DFT results

Formula; Symmetry; expt.; Functional; Remark; ΔHf [eV atom⁻¹]
Cu5Pd6Nb; Cmmm, no. 65; -; r2SCAN meta-GGA; -; -0.22
calcite-type ZnCO3; -; formation enthalpy -812.78 kJ/mol (smithsonite, 298 K); HSE06 hybrid DFT; -; -1.51
BeOsW; Ima2, no. 46; -; r2SCAN meta-GGA; -; -0.24
vysotskite (PdS); P42/m; formation enthalpy -18 kcal/mol (298 K); SCAN; -; -0.48
RhO2; P42/mnm; formation enthalpy -245 kJ/mol, or -0.846 eV per atom (extrapolated from measurements at 850 to 1,050 K, at 298 K, from a solid-state electrochemical cell's emf); r2SCAN meta-GGA; -; -0.96
HgAg2GeSeS3; Pc, no. 7; -; r²SCAN+rVV10; -; -0.28
ZrIn3Na2Te6; R-3m, no. 166; -; r²SCAN+rVV10; -; -0.74
Sr5B3O9Cl; C2221, no. 20; -; r2SCAN meta-GGA; -; -3.08
Ba6Ge25 clathrate; -; -; HSE06 hybrid DFT; -; -0.28
Pd5Ca4Ba; P4/mmm, no. 123; -; r2SCAN meta-GGA; -; -0.61
La7TmNb24O72; Cm; -; r2SCAN meta-GGA; -; -3.11
Ag5Zn2Al; Pbam; -; r2SCAN meta-GGA; -; -0.03
LiScO2; R-3m, no. 166; -; RPA@r²SCAN; -; -3.10
LiBaLaS3; Pnma; -; r²SCAN+rVV10; -; -2.30
defect chalcopyrite CdGa2Se4; I-4; -; r²SCAN+rVV10; -; -0.73
Tm2BaO4; Pnma, no. 62; -; r2SCAN meta-GGA; -; -3.68
pyrite-type RhSe2; Pa-3; -; r²SCAN+rVV10; -; -0.48
SrCaCuP2O8; P-1, no. 2; -; r²SCAN+U; -; -2.75
AuZn2SbO6; Cc, no. 9; -; r²SCAN+rVV10; -; -1.26
V4Se3S; Pm, no. 6; -; vdW-DF-C09; doubtful: it includes the strain energy of another functional's geometry; -0.76
PtPd5Lu2Si; Cm, no. 8; -; vdW-DF-cx; doubtful: it includes the strain energy of another functional's geometry; -0.92
InMgY6; Pm-3, no. 200; -; r2SCAN meta-GGA; -; -0.11
Ga2O3; Pbcn, no. 60; Ga2O3 (C2/m): formation enthalpy -1080 kJ/mol (298 K); r2SCAN meta-GGA; -; -2.01
Sc8P3Te4Se; R-3m, no. 166; -; r2SCAN meta-GGA; -; -1.59
GaBaGe; P-6m2, no. 187; -; r2SCAN meta-GGA; -; -0.64
ScIr5Al4; P4/mmm; -; r2SCAN meta-GGA; -; -1.05
InHf2B; R-3m, no. 166; -; r2SCAN meta-GGA; -; -0.51
FeB-type TiSi; Pnma; formation enthalpy -0.85 eV/atom (298 K); r2SCAN meta-GGA; -; -0.79
Zn4Cu4Ca3; I-43m, no. 217; -; r2SCAN meta-GGA; -; -0.20
Mg4PbS3Se2; Imm2, no. 44; -; PET-MAD-S 1.6 (machine-learned potential); -; -1.34
Au2PdSr6N; P21/c, no. 14; -; r2SCAN meta-GGA; -; -0.61
V2NaO4; C2/c, no. 15; -; r²SCAN+U; -; -2.40